Calculated properties

K2SrU2O7 (I4/mmm) was studied in r²SCAN+U, where its nearest neighbours (U–O) equals 1.99 Å, its nearest neighbours (K–O) equals 2.63 Å and its nearest neighbours (Sr–O) equals 2.87 Å.
orthorhombic Sr4FePtO8 (Cmmm, #65) was studied in HSE, where its energy of formation equals -2.1 eV per atom.
Within DD-RSH-CAM, monoclinic NaLi3Sr2S4 (Cm, #8) is found to have a theoretical smallest direct gap of 5.522 eV.
monoclinic C12H20N2O2S (P2_1, #4) was studied in r²SCAN+rVV10 shifted to the HSE06 gap, where its refractive index at long wavelengths equals 1.64, its electronic permittivity equals 2.71, its refractive index at 589 nm equals 1.67, its birefringence at long wavelengths equals 0.152, its birefringence at 589 nm equals 0.171 and its Abbe number equals 37.
Within r²SCAN, the 119Sn Mössbauer spectrum of ZnSnF6 (Fm-3m) is found to have an isomer shift against CaSnO3 or SnO2 (Sn) of -0.39 mm/s and a quadrupole splitting (Sn) of 0.00 mm/s.
Within r²SCAN, cubic MnCoRhSi (F-43m, #216) is found to have a net moment of 1.2 μB per atom.
beta-GeS2 (P2_1/c, #14) was studied in GGA-PBEsol, where its lattice constant a equals 6.738 Å, its lattice constant b equals 16.217 Å, its lattice constant c equals 11.837 Å and its cell angle β equals 90.97 degrees. Experiment gives GeS2 (P21/c) a = 6.695, b = 16.037, c = 11.423 Å (monoclinic layered, single crystal, 300 K, single-crystal X-ray diffraction, on the paper's own axes).
monoclinic AgVOF4 (P2_1/c, #14) was studied in r²SCAN, where its vibrational free energy (50 K) equals 55 meV/atom, its vibrational free energy (100 K) equals 51 meV/atom, its vibrational free energy (200 K) equals 35 meV/atom, its vibrational free energy (298 K) equals 11 meV/atom, its vibrational free energy (600 K) equals -102 meV/atom and its vibrational free energy (1000 K) equals -307 meV/atom.
hexagonal MgMoN2 (P6_3/mmc, #194) (uniaxial strain ∥ [0001]: +1%) was studied in GGA-PBEsol, where its volume equals 10 Å³ per atom. In experiments on unstrained MgMoN2 (P63/mmc), the volume is 9.68 Å³/atom (298 K, diffraction).
Within HSE12, tetragonal Ti3RuCoCu (P4mm, #99) is found to have a density of states within about 0.4 eV of the Fermi level of 0.487 states/eV per atom.
SrIrAl4Si2 (P4/mmm) was studied in r²SCAN, where its volume equals 18 Å³ per atom.
Within r²SCAN, orthorhombic PbMn2STe2 (Imm2, #44) (remark: not the ground state) is found to have a volume of 33 Å³ per atom.
tetragonal SrAc2S4 (I-42d, #122) was studied in r²SCAN + SOC, where its valence spin splitting equals 0.00 meV and its conduction spin splitting equals 0.00 meV.
Within r²SCAN, Zr2Co2Sn (Cmmm) is found to have a states at Fermi level with spin-orbit coupling of 0.65 per eV per atom.
Within r²SCAN+rVV10, hexagonal Th7Te12 (P-6, #174) is found to have a theoretical band gap with spin-orbit coupling of 0.00 eV.
Within r²SCAN, hexagonal HfZrBiP (P6_3mc, #186) is found to have a field gradient Vzz (P) of 0.16 ×10²¹ V/m² and a field gradient's asymmetry (P) of 0.00.
Within DD-RSH-CAM with spin-orbit coupling, monoclinic ZnSc3InGa4TiO15 (C2, #5) is found to have a theoretical band gap of 5.3 eV.
orthorhombic HfGe (Cmcm, #63) was studied in r²SCAN, where its plasma frequency equals 3.77 eV, its rms Fermi velocity equals 5.78 ×10⁵ m/s, its resistivity times mean free path equals 21.3 ×10⁻¹⁶ Ω m², its lowest plasma frequency equals 3.39 eV, its highest plasma frequency equals 4.07 eV and its resistivity times mean free path along best axis equals 19.1 ×10⁻¹⁶ Ω m².
Within r²SCAN, monoclinic RbSbB2O6 (Cc, #9) is found to have a field gradient Vzz (Rb) of -4.60 ×10²¹ V/m², a field gradient's asymmetry (Rb) of 0.21, a quadrupole coupling size (Rb) of 14.9 MHz, a highest NQR line (Rb) of 7.49 MHz, a field gradient Vzz (Sb) of -6.92 ×10²¹ V/m² and a field gradient's asymmetry (Sb) of 0.85.
Within HSEsol, cubic AgSn2 (Fm-3m, #225) (+1.6% (111) biaxial strain, out-of-plane dimension fixed) is found to have a lowest optical phonon at the zone centre (negative if imaginary) of 82.17 cm⁻¹.
tetragonal CuGaGeTe4 (I-4, #82) was studied in r²SCAN (remark: signs depend on the cell's orientation), where its second-harmonic coefficient (d14) equals -317 pm/V and its second-harmonic coefficient (d31) equals -98.7 pm/V.
SrMgCdCl6 (P-31c) was studied in HSE, where its theoretical least direct gap equals 5.86 eV and its theoretical band gap with spin-orbit coupling equals 5.84 eV.
Within GGA-PBEsol, the tetragonal LaPdSb2 (100) surface (P4/nmm, #129) (6.7 Å slab) is found to have a work function of 3.9 eV.
Within r²SCAN, tetragonal Ta33Ni7Si8 (I422, #97) is found to have an energy of formation of -0.4 eV per atom.
Within r²SCAN, tetragonal Mg3Mn2N4 (P4_2/n, #86) is found to have a density of 4.22 g/cm³, an energy above competing phases of 48 meV/atom and a cohesive energy of 4.20 eV/atom.
Within PBEsol+DMFT at 600 K with a fixed double counting, hexagonal LaNiP (P6_3/mmc, #194) is found to have a magnetic ions' share of the states at the poorer edge of the gap by DMFT, taken as 0 if there is no gap or a wide band sets it of 0.00 %.
Within r²SCAN+rVV10, tetragonal SrNb4O6(001) on monoclinic TiS3(001) is found to have a shortest distance across of 2.86 Å and an interface dipole of -3.26 eV.
hexagonal La3Pt2In3 (P-62m, #189) was studied in r²SCAN, where its energy of formation equals -1.0 eV per atom.
trigonal CsRb3W2S8 (P-3m1, #164) was studied in HSE, where its theoretical band gap equals 2.9 eV.
Within PET-OMat-S (machine-learned potential), IrCu4Ag4 (I4/mmm) is found to have an energy of formation of 0.2 eV per atom.
InAlAsP (Pmmn) was studied in GGA-PBEsol, where its bulk modulus equals 82 GPa.
Within r²SCAN + SOC, electron transport in rhombohedral K2SrBe2F8 (R-3m, #166) is found to have a Seebeck coefficient at 600 K (doping 1e+18 per cm³) of -511 μV/K, a Seebeck coefficient at 600 K (doping 1e+19 per cm³) of -315 μV/K and a Seebeck coefficient at 600 K (doping 1e+20 per cm³) of -137 μV/K.